Calculated properties

1. NaAlNpO5 in C2/c: HSE06 calculated least direct gap 3.80 eV
2. SrSnVF6 in P-31c: HSE06 calculated least direct gap 2.40 eV, calculated band gap with spin-orbit coupling 2.33 eV
3. MnGa2Se2S2 in P1: HSE06 calculated least direct gap 3.01 eV
4. RbInOSe in Pmc2_1: HSE06 calculated least direct gap 2.75 eV, calculated band gap with spin-orbit coupling 2.54 eV
5. Cs2OsI2Cl4 in I4/mmm: HSE06 calculated least direct gap 1.43 eV
6. YCuMgSe3 in P2_1/m: HSE06 calculated least direct gap 1.62 eV, calculated band gap with spin-orbit coupling 1.56 eV
7. RbPH2 in C2/c: HSE06 calculated least direct gap 2.96 eV, calculated band gap with spin-orbit coupling 2.95 eV
8. Ca3V2O8 in R-3m: HSE06 calculated least direct gap 5.28 eV, calculated band gap with spin-orbit coupling 5.04 eV [expt.: Ca3V2O8 (R3c): optical gap 3.5 eV (fundamental absorption boundary, optical absorption); Ca3V2O8 (R3c): optical gap 3.55 eV (powder, UV-vis diffuse reflectance onset)]
9. Ba3SiBr2 in C2/m: HSE06 calculated least direct gap 0.66 eV, calculated band gap with spin-orbit coupling 0.51 eV
10. C17H18N4S in P-1: HSE06 calculated least direct gap 3.27 eV, calculated band gap with spin-orbit coupling 3.22 eV
11. GdB3O6 in C2/c: HSE06 calculated least direct gap 7.53 eV
12. Cs3Ca2HgF9 in P-3m1: HSE06 calculated least direct gap 5.84 eV, calculated band gap with spin-orbit coupling 5.68 eV, calculated least direct gap with spin-orbit coupling 5.73 eV